Computed values

C$_3$H$_{12}$NNaO$_8$P$_2$ in P$\bar{1}$ / HSE06 / calculated smallest valence-to-conduction band separation at the same k-point 6.77 eV / calculated E$_{gap}$ with SO coupling 6.67 eV
Sc3MnB7 in Cmcm / r2SCAN / largest on-site spin moment (sphere-integrated) 1.35 Bohr magnetons
BaCaTe2 in R-3m, at 600 K / r²SCAN+rVV10 / phonon frequency at 50% of cumulative κ$_{lat}$ (grain size 100 nm) 52 cm-1 / phonon frequency at 90% of cumulative κ$_{lat}$ (grain size 100 nm) 92 cm-1
Au$_2$Pd$_3$Ac in P6/mmm / r2SCAN / average atomic basin volume of actinium from Bader analysis 24.2 Å^3 / average atomic basin volume of palladium from Bader analysis 18.8 Å^3 / average atomic basin volume of gold from Bader analysis 20.0 Å^3
SnIn$_2$Br$_2$Cl$_2$ in C2/m / r²SCAN+rVV10 / effective mass of electrons along the crystallographic b axis 0.34 m0 / electron m* at 16° relative to the c axis 0.54 m0 / m$_e$* (16° from a*) 1.4 m0
In$_{0.3125}$Ga$_{0.6875}$As/In$_{0.5}$Ga$_{0.5}$As heterostructure, coherently strained to (001)-oriented InP / HSE06 + SOC / barrier height for holes going from In$_{0.3125}$Ga$_{0.6875}$As to In$_{0.5}$Ga$_{0.5}$As 0.070 eV / calculated energy gap of In$_{0.3125}$Ga$_{0.6875}$As 0.589 eV / calculated energy gap of In$_{0.5}$Ga$_{0.5}$As 0.652 eV
Ru$_2$BaGeP in I4mm / LDA / ΔH$_f$ -0.7 eV per atom
Fe2PdB2 in P4/mbm / PBEsol / net magnetization 0.7 Bohr magnetons per atom
tetragonal Al2CuAgTe4 in I-4, electrons / r²SCAN + SOC / S at carrier concentration 1e+18 cm⁻³ and T = 300 K -254 μV/K / S at carrier concentration 1e+19 cm⁻³ and T = 300 K -103 μV/K / S at carrier concentration 1e+20 cm⁻³ and T = 300 K -71 μV/K / S at carrier concentration 1e+21 cm⁻³ and T = 300 K -55 μV/K
HgP$_2$ in P4$_3$2$_1$2, germanium atom occupying a phosphorus lattice site, 8b lattice site, (x, y, z) = (0.19, 0.71, 0.43), growth limit where this defect forms most easily / r²SCAN with HSE06 band edges / formation energy ΔE$_f$ with the Fermi level at the center of the bandgap 0.56 eV
Ca$_8$SrAs$_6$ in R$\bar{3}$, carbon atom occupying an arsenic lattice site, growth conditions most conducive to defect formation / r²SCAN+rVV10 with HSE06 band edges / formation energy in the +1 charge state with the Fermi level at the valence band maximum 2.31 eV / formation energy in the 0 charge state with the Fermi level at the valence band maximum 2.52 eV / formation energy in the -1 charge state with the Fermi level at the valence band maximum 3.46 eV
A15 vanadium-gallium in Pm$\bar{3}$n, applied [110]–[001] shear of +5.4% / PET-MAD-S 1.6 (machine-learned potential) / lowest zone-centre optic mode frequency (negative when imaginary) 103.6 cm-1
Ga$_4$As$_3$P in P$\bar{4}$3m, electrons / PBEsol on HSE06 bands / highest phonon energy ħω_max 43 meV
Al$_2$NiHf$_6$ in P$\bar{6}$2m, (10$\bar{1}$0) surface plane, NM calculation / r2SCAN / surface energy σ 2.1 J m-2
Ti$_3$Am$_2$K$_2$O$_{10}$ in Fmm2 / HSE06 / calculated smallest valence-to-conduction band separation at the same k-point 2.77 eV
monoclinic ScYNa2Te4 in P2/m / PET-OMat-S (machine-learned potential) / ΔH$_f$ -1.3 eV per atom
Co$_2$AgAc$_3$O$_9$ in Cc / r²SCAN+U / electron density-of-states effective mass 4.6 m0 / effective density of states in the conduction band at 300 K 2.4e+20 per cm³ / E(next same-spin CB) − E(lowest CB) 0.43 eV / hole mass 1.6 m0 / valence-band density-of-states effective mass 3.8 m0 / valence band effective density of states N$_v$ at 300 K 1.9e+20 per cm³
Sc11Nb3O24 in P1, interstitial Sc / HSE06 (remark: further charges may be stable) / ε(+3/+2) − E$_v$ 3.61 eV / E$_c$ − ε(+3/+2) 1.19 eV / ε(+2/+1) − E$_v$ 4.36 eV / E$_c$ − ε(+2/+1) 0.44 eV
GaIn$_3$O$_6$ in Ia$\bar{3}$, (111) surface plane / r2SCAN / surface energy σ 1.0 J m-2
AlTbSr$_2$Se$_5$ in Cmc2$_1$, vacant aluminum site / HSE06 (remark: further charges may be stable; 4f levels left out) / ε(+1/-1) − E$_v$ 0.96 eV / E$_c$ − ε(+1/-1) 1.50 eV / ε(-1/-3) − E$_v$ 1.63 eV / E$_c$ − ε(-1/-3) 0.83 eV
hcp Zn in P63/mmc / r²SCAN+rVV10 / mean atomic volume 14 A^3/atom; vs measured: volume = 15.21 Å³/atom (diffraction)
Al$_5$Cu$_6$Nb in Cmmm / PBEsol (remark: doubtful: it relaxed to a cell whose proportions differ from the given one's by over 8%) / calculated bandgap 0.0 eV
I-42d CdSiAs2(101) on P-3m1 Mg3Nb6O11(01-12) / r²SCAN+rVV10 with HSE06 band edges / barrier height for holes going from CdSiAs$_2$ to Mg$_3$Nb$_6$O$_{11}$ 0.40 eV / barrier height for electrons going from Mg$_3$Nb$_6$O$_{11}$ to CdSiAs$_2$ 0.68 eV
Ca2MgRuO6 in P21/c / HSE06 / calculated smallest valence-to-conduction band separation at the same k-point 0.98 eV